Computed values

With LDA, we obtain for lanthanum orthoferrite (LaFeO3) a spin moment of Fe of 2.12 μB. In the lab, it shows an ordered moment of 4.6 μB (orthorhombic perovskite, for Fe).
Calculations on K2FeGe3Se8 [P21] with PBE+U yield a spin moment of Fe of 3.45 μB.
Calculations on PbFeO(BO3) [Pnma] with LDA yield a spin moment of Fe of 0.76 μB.
Calculations on Fe2BP3O12 [P63/m] with PBE0 yield a spin moment of Fe of 4.05 μB.
Calculations on rhombohedral BiFeO3 [R3c] with r2SCAN+D4 yield a spin moment of Fe of 3.74 μB. As measured, it has an ordered moment of 3.8 μB (for Fe, approximate).
With BLYP, we obtain for L12 Fe3Pt [Pm-3m] a spin moment of Fe of 2.78 μB and a spin moment of Pt of 0.39 μB. Experimentally, it has an ordered moment of 2.7 μB (for Fe) and an ordered moment of 0.5 μB (ordered fcc, for Pt).
Calculations on bcc Fe with BLYP yield a spin moment of Fe of 2.26 μB. In experiments on Fe (Im-3m), the ordered moment is 2.2 μB (bcc, for Fe, 0 K, neutron diffraction).